At the DFT-r2SCAN level, W₃Ta (Immm, no. 71) (remark: without LO-TO splitting) shows a highest Γ-point phonon frequency of 219 cm-1.

According to r2SCAN+rVV10, HgTl₂SiSe₄ (I-42m, no. 121) (remark: without LO-TO splitting) has a highest Γ-point phonon frequency of 395 cm-1.

According to DFT-r2SCAN, Al2S3 (Imm2) (remark: without LO-TO splitting) has a highest Γ-point phonon frequency of 509 cm-1.

According to r2SCAN0, beta-Ga₂O₃ (remark: without LO-TO splitting) has a highest Γ-point phonon frequency of 798 cm-1. When Ga2O3 (C2/m) is measured, the highest zone-centre phonon is 766.7 cm⁻¹ (β, 298 K, Ag(10), highest Raman-active mode).

According to rigid-ion Morse (force field), SnCaBaO₄ (Cmc2₁, no. 36) (remark: without LO-TO splitting) has a highest Γ-point phonon frequency of 853 cm-1.

According to DFT-PBEsol, CaGa2Se2Te2 (C2) (remark: without LO-TO splitting) has a highest Γ-point phonon frequency of 249 cm-1.

According to DFT-HSE06, ZnZr₅ (P4/mmm, no. 123) (remark: without LO-TO splitting) has a highest Γ-point phonon frequency of 188 cm-1.

At the DFT-r2SCAN level, magnesite (MgCO3) (R-3c) (remark: without LO-TO splitting) shows a highest Γ-point phonon frequency of 1458 cm-1. When it is measured, the highest zone-centre phonon is 1446 cm⁻¹ (single crystal, Raman).